First-principles data

Crystal & Symmetry & Case & Functional & Remark & Result & expt. \\
\hline
Ti3Mn4Si4 & Immm & - & r2SCAN & - & theoretical E$_{gap}$ 0.00 eV & - \\
La$_{3}$Pt$_{8}$Au & R3m, no. 160 & - & r2SCAN & - & n(Au 5d) per atom summed over filled states 9.7; occupied Au 5d band center relative to the Fermi level -3.94 eV & - \\
BaSr(SO3)2 & C2/c & - & r2SCAN & - & stiffness coefficient c$_{11}$ 75.3 GPa; stiffness coefficient c$_{12}$ 43.9 GPa; stiffness coefficient c$_{13}$ 27.3 GPa; stiffness coefficient c$_{22}$ 99.1 GPa; stiffness coefficient c$_{23}$ 28.1 GPa; stiffness coefficient c$_{33}$ 81.9 GPa & - \\
CuZnAlSe$_{3}$ & Cm, no. 8 & - & PBEsol & doubtful & average ε$_{∞}$ 8.343; long-wavelength refractive index n$_{∞}$ averaged over polarisation directions 2.889 & - \\
low cristobalite (silicon(IV) oxide) & - & - & G0W0+BSE & - & binding energy of the first direct exciton 1.383 eV; refractive index at 589 nm including excitonic effects 1.459 & refractive index = 1.52 (keatite, at 589 nm, mean index); SiO2 (α-quartz, P3121): exciton binding energy = 0.6 eV (single crystal, approximate, absorption edge minus first exciton peak) \\
HfSbSe4 & C2/m & sheet, 1 layer & rVV10 & - & cleavage energy 0.39 J/m^2 & - \\
Bi$_{2}$TeI & R$\bar{3}$m, no. 166 & mobile holes (h⁺) & r2SCAN with spin–orbit coupling & The undoped crystal's own electrons and holes change the coefficient by 10 μV/K or more up to 10²⁰ per cm³ at 300 K, up to 10²⁰ at 600 K and up to 10²¹ at 900 K, and the second set's often at heavier doping and lower temperature too. Those values, of which some even have their sign reversed, hang on the overlap, and on giving electrons and holes the same relaxation time. r2SCAN can close a real gap. HSE06 gives these bands no gap & Seebeck coefficient α for a doping density of 1e+20/cm³ at 900 K 12 uV/K; Seebeck coefficient α for a doping density of 1e+21/cm³ at 900 K 48 uV/K & - \\
CaIn$_{3}$ & Pm$\bar{3}$m, no. 221 & - & r2SCAN & - & shear modulus 25 GPa; Young's modulus of elasticity 63 GPa & - \\
ZnO (zinc monoxide) & P3m1, no. 156 & - & PBEsol & - & lowest zone-centre optic mode frequency (negative when imaginary) 48.18 cm^-1 & - \\
Y$_{2}$Pd$_{6}$P & Fm$\bar{3}$m, no. 225 & - & r2SCAN & - & reflectivity for light of wavelength 450 nm 53 %; reflectivity for light of wavelength 550 nm 43 %; reflectivity for light of wavelength 633 nm 32 %; reflectivity for light of wavelength 650 nm 31 % & - \\
ordered W$_{0.5}$Mo$_{0.5}$CuAl$_4$ & P312 & aluminum-site indium (next to 6 Al, 3 Cu and 3 W), 1 in 24 & r2SCAN+SOC & - & substitution energy E$_{sub}$ 1.05 eV & - \\
SrAg$_{2}$SiSe$_{3}$S & P1, no. 1 & - & r2SCAN and r2SCAN+rVV10 & signs depend on the cell's orientation & electro-optic coefficient r$_{61}$ -0.31 pm/V; electro-optic coefficient r$_{23}$ 0.28 pm/V; electro-optic coefficient r$_{63}$ -0.25 pm/V; electro-optic coefficient r$_{33}$ -0.13 pm/V; electro-optic coefficient r$_{52}$ 0.08 pm/V; electro-optic coefficient r$_{51}$ -0.06 pm/V & - \\
SrCa6Ir & C2/c & - & r2SCAN & - & shear modulus 9.6 GPa; Young's modulus of elasticity 24.0 GPa; Poisson's ratio 0.26; ρ$_{calc}$ 2.66 g/cm³; bulk modulus 16.4 GPa; universal anisotropy factor A$_{U}$ 0.36 & - \\
CaAu$_{2}$O$_{4}$ & I4$_{1}$/a, no. 88 & - & GW (G₀W₀@r2SCAN) & - & theoretical smallest direct gap 3.43 eV; Z$_{VBM}$ 0.74; quasiparticle residue at the bottom of the conduction band 0.76; theoretical band-gap energy (incl. SOC) 3.27 eV; theoretical direct gap E$_{g}$,dir with spin-orbit coupling included 3.27 eV & - \\
trigonal V$_{6}$C$_{5}$(0001)/orthorhombic ScAlO$_{3}$(110) & - & - & r2SCAN+rVV10 with HSE06 band edges & this method failed a lab check: a barrier's change between two metals on one substrate & Schottky barrier Φ$_{n}$ 2.96 eV; Schottky barrier Φ$_{p}$ 3.58 eV & - \\
SrCu$_{3}$Ge$_{2}$ & P6$_{3}$/mmc, no. 194 & - & rev-vdW-DF2 & - & DOS within ~0.4 eV of E$_{F}$ 0.383 states/eV per atom & - \\
Mg$_{3}$NiPd$_{12}$ & P4/mmm, no. 123 & - & r2SCAN & - & local magnetic moment on Ni 1.01 μB & - \\
Mg$_{3}$Cd$_{2}$Zn$_{3}$Se$_{8}$ & Pm, no. 6 & antimony-on-selenium substitution (site 7 of 8), 1 out of 16 & HSE06 & doubtful & theoretical largest eigenvalue gap in the neighborhood of the Fermi level 0.615 eV; net spin magnetization integrated over the cell 1 μB; largest single-site spin moment (m$_{max}$) 0.457 μB & - \\
V$_{3}$Ru & Fm$\bar{3}$m, no. 225 & - & r2SCAN & - & minimum V–Ru interatomic distance 2.57 Å; closest V–V contact distance 2.57 Å & - \\
Tl$_{3}$Y$_{2}$PuTe$_{6}$ & C2/m, no. 12 & - & r2SCAN+rVV10 & - & theoretical E$_{gap}$ 0.46 eV & - \\
antiperovskite Ca$_{3}$BiN & Pm$\bar{3}$m, no. 221 & missing calcium atom, at the allowed chemical potentials that minimize its formation energy & r2SCAN with HSE06 band edges & - & E$_{form}$ at the VBM (q = 0) 2.33 eV; E$_{form}$ at the VBM (q = -1) 2.33 eV; E$_{form}$ at the VBM (q = -2) 2.36 eV & - \\
PtSnTe4 & P2/m & - & r2SCAN+rVV10 & - & CIE L* 82; a* -2; b* value 5; CIE 1976 a,b chroma 6 & - \\
pseudobrookite-type magnesium dititanate & - & - & r2SCAN & - & mean coefficient of linear thermal expansion at 200 K 5.3 ppm/°C; mean coefficient of linear thermal expansion at 300 K 7.0 ppm/°C; mean coefficient of linear thermal expansion at 400 K 8.0 ppm/°C; mean coefficient of linear thermal expansion at 500 K 8.5 ppm/°C; mean coefficient of linear thermal expansion at 700 K 9.0 ppm/°C; mean coefficient of linear thermal expansion at 1000 K 9.3 ppm/°C & linear thermal expansion coefficient = 10.2 10⁻⁶/K (pseudobrookite, 298 to 873 K, in situ neutron powder diffraction) \\
BaSr5Ag & P21/m & - & r2SCAN & - & V/N 51.1 Å³/atom & - \\